Simulation summary

crystal & space group & case & measured & theory & remark & result \\
\hline
Li7TaO6 & R3 & - & - & HSE06+BSE & - & binding energy of the lowest zero-momentum exciton 1.913 eV; energy of the first bright exciton 4.285 eV; BSE refractive index at 589 nm 2.000 \\
melilite-type Be2Gd2GeO7 & - & - & - & r2SCAN & - & per-axis rms displacement of Gd atoms from equilibrium at 298 K 0.064 Å; per-axis rms displacement of Be atoms from equilibrium at 298 K 0.071 Å; per-axis rms displacement of Ge atoms from equilibrium at 298 K 0.057 Å; per-axis rms displacement of O atoms from equilibrium at 298 K 0.075 Å \\
triclinic magnesium niobium oxide (MgNb6O16) & P-1 & - & - & PBEsol & - & bulk modulus 147 GPa \\
tetragonal HgTl2SiSe4 & I-42m & - & - & r2SCAN+rVV10 & - & principal EFG component Vzz at the Tl site -9.80 ×10²¹ V/m²; principal EFG component Vzz at the Si site -0.22 ×10²¹ V/m²; EFG asymmetry parameter η at the Si site 0.00; principal EFG component Vzz at the Se site 20.5 ×10²¹ V/m²; EFG asymmetry parameter η at the Se site 0.93 \\
cubic nickel boride (Ni23B6) & Fm-3m & - & - & r2SCAN & - & G-modulus 96.8 GPa; Young's modulus E 256 GPa; Poisson's ratio σ 0.32; ρ 8.51 g cm⁻³; bulk modulus 239 GPa; elastic anisotropy (universal index) 0.03 \\
Mn2Pd & Cmmm & - & - & r2SCAN, by a search for non-collinear orders & - & total magnetic moment allowing for noncollinear order 0.00 μB per formula unit \\
PtCo3Al4 & P4/mmm & - & - & WC & - & average DOS within approximately ±0.2 eV of the Fermi level 0.338 states/eV per atom \\
Nb6NiPd & I4/mmm & - & - & r2SCAN & - & ħω_p 4.35 eV; vF,rms 3.45 ×10⁵ m/s; ρ·λ 10.2 ×10⁻¹⁶ Ω m²; lowest Drude plasma frequency 3.78 eV; largest principal plasma frequency 4.61 eV; product of bulk resistivity and mean free path (ρ0λ) along the optimal axis 9.06 ×10⁻¹⁶ Ω m² \\
Zr5Sb3Se & P63/mcm & - & - & BLYP & - & average DOS within approximately ±0.4 eV of the Fermi level 0.605 states/eV per atom \\
tetragonal barium selenide (BaSe3) & P-421m & - & volume = 28.15 Å³/atom (diffraction) & r2SCAN+rVV10 & - & volume 28.2 Å³ per atom \\
monoclinic lithium cerium plutonium selenide (Li2CePuSe4) & P2/m & - & - & r2SCAN & - & magnetic moment 0.00 μB/atom \\
tetragonal BaRh2In2 intermetallic & I4/mmm & - & - & r2SCAN & - & Ba 5d projected DOS at the Fermi level (states/eV per Ba atom) 0.28; Rh 4d projected DOS at the Fermi level (states/eV per Rh atom) 0.17; In 5s projected DOS at the Fermi level (states/eV per In atom) 0.040; In 5p projected DOS at the Fermi level (states/eV per In atom) 0.20 \\
Hf2(CN2)N2 & P-3m1 & Tm on Hf's site & - & HSE06 & 4f levels left out & transition level ε(+/-) measured from the VBM 0.47 eV; transition level ε(+/-) measured down from the CBM 3.07 eV \\
ZrSiS–monolayer WSSe (Se side down) interface & - & - & - & r2SCAN+rVV10 & - & unrelaxed work of separation W_sep 0.294 J m-2; interlayer distance 3.40 Å; contact work function 4.863 eV; ΔE_vac on adding the sheet 0.708 eV \\
monoclinic Ba2K4GeSb4 & Cc & - & - & r2SCAN+rVV10 & - & calculated lowest direct bandgap 0.39 eV; calculated electronic band gap Eg with SOC included 0.28 eV \\
cubic yttrium copper antimonide (Y3Cu3Sb4) & I-43d & at 300 K & - & r2SCAN & - & median free path ℓ of the phonons that carry heat 26 nm; median vg of heat-carrying phonons 2.4 km/s; median heat-carrier lifetime 9.6 ps \\
tetragonal PtSb2S4 & I4cm & - & - & r2SCAN+rVV10 & - & ΔHf -0.29 eV atom⁻¹ \\
monoclinic lithium cerium titanium oxide (LiCe2TiO6) & P21/c & - & - & r2SCAN+U & - & calculated electronic band gap 0.06 eV \\
TaV2Se6 & C2/m & - & - & r2SCAN+rVV10 & - & Ta 5d projected DOS at the Fermi level (states/eV per Ta atom) 0.21; V 3d projected DOS at the Fermi level (states/eV per V atom) 0.52; Se 4p projected DOS at the Fermi level (states/eV per Se atom) 0.10 \\
monoclinic calcium molybdenum oxide (Ca3Mo2O7) & Cc & - & - & r2SCAN+U & - & magnetic moment 0.00 μB/atom \\
tetragonal GdSF & P4/nmm & - & a = 3.82 Å (PbFCl type), density = 6.85 g/cm³ (tetragonal PbFCl type, X-ray density) & PBEsol & - & a 3.790 Å; lattice constant c 6.810 Å; ρ 7.073 g cm⁻³; ⟨dNN⟩ 2.575 Å \\
monoclinic K5H3S5O14 & C2/m & - & - & r2SCAN & - & CBM effective mass 13.00 m0 \\
monoclinic C3H6N7NaO2 & C2/c & - & - & HSE06 & - & calculated electronic band gap 5.52 eV \\
sulvanite-type VCu3Te4 & P-43m & molybdenum-on-vanadium substitution, in the growth that favours it most & - & r2SCAN+rVV10 with HSE06 band edges & further charges may be stable & defect formation energy ΔHD,q (q = +1, EF = EV) -0.30 eV; defect formation energy ΔHD,q (q = 0, EF = EV) 0.48 eV; defect formation energy ΔHD,q (q = -1, EF = EV) 1.41 eV \\
rhombohedral magnesium iodide (MgI2) & R-3m & - & - & r2SCAN+rVV10 & - & electron density-of-states effective mass 0.92 m0; effective density of states for electrons at T = 300 K 2.2e+19 cm^-3; energy separation to the next conduction band 1.70 eV; hole effective mass mp* 1.2 m0; valence band DOS mass 3.0 m0; valence band effective density of states Nv at 300 K 1.3e+20 cm^-3 \\
glassy aluminum hafnium oxynitride (Al0.54Hf0.46O1.034N0.464) & - & - & - & r2SCAN+rVV10 & a learned potential made the glass & Cahill-Pohl minimum thermal conductivity at 300 K 1.1 W/(m·K); high-temperature limit of the Cahill-Pohl minimum thermal conductivity 1.3 W/(m·K); P-wave velocity VP 5.66 km/s; transverse sound speed cT 3.08 km/s \\
Cmcm CsCuO(110) on R-3m La2GeI2(0001) & - & - & - & r2SCAN+rVV10 & - & work of separation 0.282 J m-2; minimum atom–atom distance between film and substrate 3.77 Å; interfacial dipole energy -2.54 eV \\
CuAu-I ordered In0.5Ga0.5As & - & carbon-on-arsenic substitution paired with a beryllium-on-gallium substitution, an ordered alloy & - & HSE06 & - & E_bind for (Be_Ga-C_As)′′ formed from Be_Ga′ + C_As′ (positive = bound) -0.49 eV \\
orthorhombic lanthanum rhodium platinum germanide (La2RhPt7Ge) & Amm2 & - & - & r2SCAN & - & avg. Bader vol. (La) 20.1 Å³; avg. Bader vol. (Rh) 18.7 Å³; avg. Bader vol. (Pt) 19.3 Å³; avg. Bader vol. (Ge) 13.8 Å³ \\
FeNbMoO6 & P42nm & - & - & HSE06 & - & calculated lowest direct bandgap 1.39 eV \\
chalcopyrite MgSnAs2 & I-42d & - & - & r2SCAN & - & dimensionless Fröhlich hole–LO-phonon coupling strength 0.25; dimensionless Fröhlich coupling strength for conduction electrons 0.13 \\
monoclinic MoO2Cl2 & Cc & neutral chlorine vacancy defect (site 2 of 2), 30-atom cell & - & PBEsol+DMFT & - & highest long-lived on-site d-electron moment in the paramagnetic (PM) phase 0.713 Bohr magnetons; maximum instantaneous local moment of a d shell 1.669 Bohr magnetons \\